DFT results

Crystal & Space group & System & Method & Remark & Result & experiment \\
\hline
Zr2GeSiTe2 & P-4m2 & - & DFT (r2SCAN) & - & ω$_p$ 3.4 eV; v$_F$,rms 0.70 ×10⁶ m/s; logarithmic moment ω$_{ln}$ of the Eliashberg function 20 meV; α²F(ω)/ω-weighted RMS phonon energy 25 meV; λ⟨ω²⟩ 120 meV²; energy below which phonons contribute 50% of the EPC constant λ 24 meV & - \\
MnO$_4$Rb$_3$ & C2, #5 & - & r2SCAN+U & - & E above hull 56 meV atom⁻¹; crystallographic density D$_x$ 3.75 g cm⁻³ & - \\
MoNiRh & P6$_3$/mmc, #194 & - & hybrid DFT (HSE06) & doubtful & lowest optical-branch frequency at the BZ center (negative for an imaginary mode) -48.55 cm⁻¹ & - \\
Ca3Ga3TaSi2O14 & P321 & - & SCAN & - & polycrystalline shear modulus G 40.7 GPa; Young's modulus (isotropic average) 109 GPa; aggregate Poisson's ratio 0.343; single-crystal elastic constant C11 166 GPa; single-crystal elastic constant C12 84.3 GPa; single-crystal elastic constant C13 81.3 GPa & C11 156.4 GPa (296 K, at constant electric field), C12 74.6 GPa (296 K, at constant electric field), C13 77.6 GPa (296 K, at constant electric field) \\
wolframite-type MgWO4 & P2/c & O migration by the vacancy mechanism, charge: -2, path: the easiest that leads in all three directions & r2SCAN on a learned potential's paths & - & migration energy for three-dimensional diffusion 2.72 eV & - \\
MgO$_3$Si & R32, #155 & - & PET-OMAD-S (machine-learned potential) & without LO-TO splitting & top zone-centre optical mode 815 cm⁻¹ & MgO3Si (R-3): highest zone-centre phonon 802 cm⁻¹ (powder, 293 K, Raman spectroscopy) \\
NbSb & Cmcm, #63 & - & DFT (r2SCAN) & - & ε″ (interband, 3 eV) 16; ε″ (interband, 5 eV) 14 & - \\
Ba$_6$O$_2$Sn & C2/m, #12 & - & r2SCAN+rVV10 & - & worst-axis resistivity scaling figure of merit ρ$_0$ × λ 153 ×10⁻¹⁶ Ω m²; transport spin polarisation 26 % & - \\
wurtzite AlN & - & magnesium-for-aluminum substitution (Mg$_{Al}$) & DD-RSH-CAM & further charges may be stable & (0/-1) acceptor level above the valence band 1.36 eV; (0/-1) acceptor level below the conduction band 5.11 eV & AlN (wurtzite, P63mc): defect level above the valence band 0.51 eV (for Mg, acceptor), defect level above the valence band 510 meV (for Mg, acceptor activation energy) \\
Cr$_4$MnSe$_8$Zn & F$\bar{4}$3m, #216 & - & DFT (r2SCAN) & - & 4p-projected electron count per Se site in the occupied bands 4.8; Se 4p-band center vs. VBM (occupied states) -3.06 eV & - \\
FeRuTaTi & P4mm, #99 & - & r2SCAN + spin-orbit coupling & - & m$_L$(Fe) with spins along the a direction 0.031 μB; m$_L$(Ru) with spins along the a direction 0.004 μB & - \\
CuOSbSe$_2$Sr & P2$_1$/m, #11 & antimony monovacancy (V$_{Sb}$), at the allowed chemical potentials that minimize its formation energy & r2SCAN with HSE06 band edges & further charges may be stable & defect formation energy at mid-gap 1.54 eV & - \\
Hf$_4$N$_6$NbTi & P3m1, #156 & applied [0001]–[1$\bar{1}$00] shear of +5.4% & DFT-LDA & - & electronic density of states near the Fermi level (within about 0.4 eV) 0.341 states/eV per atom; strain-induced change in total energy 23.46 meV atom⁻¹; τ$_{shear}$ 13.09 GPa & - \\
Br$_6$KTl$_5$ & C2/m, #12 & - & r2SCAN+rVV10 & - & 3p-projected electron count per K site in the occupied bands 6.0; K 3p-band center vs. VBM (occupied states) -12.68 eV; 6s-projected electron count per Tl site in the occupied bands 1.9; Tl 6s-band center vs. VBM (occupied states) -3.76 eV; 6p-projected electron count per Tl site in the occupied bands 0.8; 4p-projected electron count per Br site in the occupied bands 5.4 & - \\
Ag2CuAl3 & P3m1 & - & hybrid DFT (HSE06) & - & electronic density of states near the Fermi level (within about 0.2 eV) 0.302 states/eV per atom & - \\
As$_2$BaCu & Fmm2, #42 & - & DFT (r2SCAN) & - & 4p-projected electron count per As site in the occupied bands 4.1; mean energy of the filled arsenic 4p states measured from the Fermi level -2.57 eV & - \\
CFe$_2$SnV & P4/mmm, #123 & - & PBEsol+DMFT & not the ground state & largest screened d-shell local moment in the paramagnetic phase 1.323 μB; instantaneous d-shell moment (maximum over sites) 2.076 μB; m*/m$_{band}$ 3.273 & - \\
Zr3N & R-3c & (11-26) surface & DFT (r2SCAN) & - & E$_{surf}$ 2.0 J/m2 & - \\
B$_2$CGdRh$_2$ & I4/mmm, #139 & - & DFT (r2SCAN) & - & Gd atomic magnetic moment μ(Gd) 6.97 μB; Rh atomic magnetic moment μ(Rh) -0.04 μB; C atomic magnetic moment μ(C) -0.04 μB & - \\
AlCu$_2$Ti$_3$ & P4/mmm, #123 & - & hybrid DFT (HSE06) & - & electronic density of states near the Fermi level (within about 0.4 eV) 0.756 states/eV per atom & - \\
In$_6$S$_7$ & P2$_1$/m, #11 & - & r2SCAN+rVV10 & - & incompressibility 49 GPa & - \\
AgMo$_3$O$_{14}$P$_2$ & P2$_1$/m, #11 & - & r2SCAN+U and HSE06 & - & static dielectric constant κ 11 & - \\
Au$_4$CaGa$_2$In & R$\bar{3}$m, #166 & - & DFT (r2SCAN) & - & incompressibility 73 GPa & - \\
As$_4$Ga$_2$MgSn & I$\bar{4}$2m, #121 & gallium monovacancy (V$_{Ga}$) & r2SCAN+rVV10 with HSE06 band edges & further charges may be stable & emission linewidth at room temperature for hole capture by the -1 charge state 0.28 eV & - \\